MgCN2 [R-3m] by PBEsol, harmonic -> lowest zone-centre optic phonon wavenumber calculated with PBEsol (negative when imaginary) 255 cm-1, GGA-PBEsol frequency of the top Gamma-point phonon excluding the LO shift 2116 cm-1, PBEsol frequency of the softest cell-doubling mode (negative values denote imaginary modes) 31 cm-1, most negative phonon frequency (PBEsol, 0 if no imaginary modes) 0 cm-1, maximum lattice vibrational frequency at the PBEsol level 2255 cm-1, ⟨ωph⟩ from PBEsol 583 cm-1
Na3Al(BO3)2 [P-3m1] by PBEsol, harmonic -> lowest zone-centre optic phonon wavenumber calculated with PBEsol (negative when imaginary) -129 cm-1, GGA-PBEsol frequency of the top Gamma-point phonon excluding the LO shift 1263 cm-1, PBEsol frequency of the softest cell-doubling mode (negative values denote imaginary modes) -125 cm-1, most negative phonon frequency (PBEsol, 0 if no imaginary modes) -129 cm-1, maximum lattice vibrational frequency at the PBEsol level 1405 cm-1
lithium borofluoride [I-42m, No. 121] by PBEsol, harmonic -> lowest zone-centre optic phonon wavenumber calculated with PBEsol (negative when imaginary) 132 cm-1, GGA-PBEsol frequency of the top Gamma-point phonon excluding the LO shift 1029 cm-1, PBEsol frequency of the softest cell-doubling mode (negative values denote imaginary modes) 40 cm-1, maximum lattice vibrational frequency at the PBEsol level 1146 cm-1
PtPdMg2 [I4/mmm, No. 139] by PBEsol, harmonic -> lowest zone-centre optic phonon wavenumber calculated with PBEsol (negative when imaginary) 113 cm-1, GGA-PBEsol frequency of the top Gamma-point phonon excluding the LO shift 329 cm-1, PBEsol frequency of the softest cell-doubling mode (negative values denote imaginary modes) 55 cm-1, most negative phonon frequency (PBEsol, 0 if no imaginary modes) 0 cm-1, maximum lattice vibrational frequency at the PBEsol level 354 cm-1, ⟨ωph⟩ from PBEsol 188 cm-1
Ir2LiSb [Fm-3m, No. 225], element: Sb by PBEsol, harmonic -> lowest zone-centre optic phonon wavenumber calculated with PBEsol (negative when imaginary) 134 cm-1, GGA-PBEsol frequency of the top Gamma-point phonon excluding the LO shift 415 cm-1, PBEsol frequency of the softest cell-doubling mode (negative values denote imaginary modes) 74 cm-1, most negative phonon frequency (PBEsol, 0 if no imaginary modes) 0 cm-1, maximum lattice vibrational frequency at the PBEsol level 427 cm-1, ⟨ωph⟩ from PBEsol 205 cm-1
IrCa2H6 [Fm-3m, No. 225], element: H by PBEsol, harmonic -> lowest zone-centre optic phonon wavenumber calculated with PBEsol (negative when imaginary) 165 cm-1, GGA-PBEsol frequency of the top Gamma-point phonon excluding the LO shift 1791 cm-1, PBEsol frequency of the softest cell-doubling mode (negative values denote imaginary modes) 73 cm-1, most negative phonon frequency (PBEsol, 0 if no imaginary modes) 0 cm-1, maximum lattice vibrational frequency at the PBEsol level 1791 cm-1, ⟨ωph⟩ from PBEsol 754 cm-1
Al2CsF7 [P4/mmm, No. 123] by PBEsol, harmonic -> lowest zone-centre optic phonon wavenumber calculated with PBEsol (negative when imaginary) 23 cm-1, GGA-PBEsol frequency of the top Gamma-point phonon excluding the LO shift 765 cm-1, PBEsol frequency of the softest cell-doubling mode (negative values denote imaginary modes) -58 cm-1, most negative phonon frequency (PBEsol, 0 if no imaginary modes) -58 cm-1, maximum lattice vibrational frequency at the PBEsol level 790 cm-1
ZnBrCl [Pna21, No. 33] by PBEsol, harmonic -> lowest zone-centre optic phonon wavenumber calculated with PBEsol (negative when imaginary) 34 cm-1, GGA-PBEsol frequency of the top Gamma-point phonon excluding the LO shift 306 cm-1, PBEsol frequency of the softest cell-doubling mode (negative values denote imaginary modes) 21 cm-1, most negative phonon frequency (PBEsol, 0 if no imaginary modes) 0 cm-1, maximum lattice vibrational frequency at the PBEsol level 308 cm-1, ⟨ωph⟩ from PBEsol 141 cm-1
Ca(ClO4)2 [I-4] by PBEsol, harmonic -> lowest zone-centre optic phonon wavenumber calculated with PBEsol (negative when imaginary) 111 cm-1, GGA-PBEsol frequency of the top Gamma-point phonon excluding the LO shift 1126 cm-1, PBEsol frequency of the softest cell-doubling mode (negative values denote imaginary modes) 41 cm-1, most negative phonon frequency (PBEsol, 0 if no imaginary modes) 0 cm-1, maximum lattice vibrational frequency at the PBEsol level 1184 cm-1, ⟨ωph⟩ from PBEsol 481 cm-1
TlRh6Ca4P6 [Im-3m, No. 229] by PBEsol, harmonic -> lowest zone-centre optic phonon wavenumber calculated with PBEsol (negative when imaginary) 59 cm-1, GGA-PBEsol frequency of the top Gamma-point phonon excluding the LO shift 379 cm-1, PBEsol frequency of the softest cell-doubling mode (negative values denote imaginary modes) 53 cm-1, most negative phonon frequency (PBEsol, 0 if no imaginary modes) 0 cm-1, maximum lattice vibrational frequency at the PBEsol level 379 cm-1, ⟨ωph⟩ from PBEsol 207 cm-1
OsPaPO [P4/nmm, No. 129] by PBEsol, harmonic -> lowest zone-centre optic phonon wavenumber calculated with PBEsol (negative when imaginary) 81 cm-1, GGA-PBEsol frequency of the top Gamma-point phonon excluding the LO shift 411 cm-1, PBEsol frequency of the softest cell-doubling mode (negative values denote imaginary modes) -40 cm-1, most negative phonon frequency (PBEsol, 0 if no imaginary modes) -40 cm-1, maximum lattice vibrational frequency at the PBEsol level 450 cm-1
pyrite-type ruthenium ditelluride, element: Te by PBEsol, harmonic -> lowest zone-centre optic phonon wavenumber calculated with PBEsol (negative when imaginary) 101 cm-1, GGA-PBEsol frequency of the top Gamma-point phonon excluding the LO shift 235 cm-1, PBEsol frequency of the softest cell-doubling mode (negative values denote imaginary modes) 68 cm-1, most negative phonon frequency (PBEsol, 0 if no imaginary modes) 0 cm-1, maximum lattice vibrational frequency at the PBEsol level 246 cm-1, ⟨ωph⟩ from PBEsol 167 cm-1 [experiment: highest zone-centre phonon = 247 cm⁻¹ (single crystal, 80 K, far-infrared reflectance peak)]
HT-lithium cobalt dioxide by PBEsol, harmonic -> lowest zone-centre optic phonon wavenumber calculated with PBEsol (negative when imaginary) 239 cm-1, GGA-PBEsol frequency of the top Gamma-point phonon excluding the LO shift 585 cm-1, PBEsol frequency of the softest cell-doubling mode (negative values denote imaginary modes) 84 cm-1, most negative phonon frequency (PBEsol, 0 if no imaginary modes) 0 cm-1, maximum lattice vibrational frequency at the PBEsol level 624 cm-1, ⟨ωph⟩ from PBEsol 410 cm-1 [experiment: highest zone-centre phonon = 595 cm⁻¹ (rhombohedral layered, Raman spectroscopy)]
AlY3Br3 [Pm-3m, No. 221], element: Y by PBEsol, harmonic -> lowest zone-centre optic phonon wavenumber calculated with PBEsol (negative when imaginary) 52 cm-1, GGA-PBEsol frequency of the top Gamma-point phonon excluding the LO shift 303 cm-1, PBEsol frequency of the softest cell-doubling mode (negative values denote imaginary modes) 34 cm-1, most negative phonon frequency (PBEsol, 0 if no imaginary modes) 0 cm-1, maximum lattice vibrational frequency at the PBEsol level 312 cm-1, ⟨ωph⟩ from PBEsol 141 cm-1
lutetium(III) phosphate [Cmcm, No. 63] by PBEsol, harmonic -> lowest zone-centre optic phonon wavenumber calculated with PBEsol (negative when imaginary) 54 cm-1, GGA-PBEsol frequency of the top Gamma-point phonon excluding the LO shift 1072 cm-1, PBEsol frequency of the softest cell-doubling mode (negative values denote imaginary modes) 41 cm-1, most negative phonon frequency (PBEsol, 0 if no imaginary modes) 0 cm-1, maximum lattice vibrational frequency at the PBEsol level 1163 cm-1, ⟨ωph⟩ from PBEsol 465 cm-1 [experiment: LuPO4 (I41/amd): highest zone-centre phonon = 1069 cm⁻¹ (single crystal, polarized micro-Raman at room temperature)]
Ga3Ca4 [P4/mmm, No. 123] by PBEsol, harmonic -> lowest zone-centre optic phonon wavenumber calculated with PBEsol (negative when imaginary) 17 cm-1, GGA-PBEsol frequency of the top Gamma-point phonon excluding the LO shift 195 cm-1, PBEsol frequency of the softest cell-doubling mode (negative values denote imaginary modes) -47 cm-1, most negative phonon frequency (PBEsol, 0 if no imaginary modes) -47 cm-1, maximum lattice vibrational frequency at the PBEsol level 209 cm-1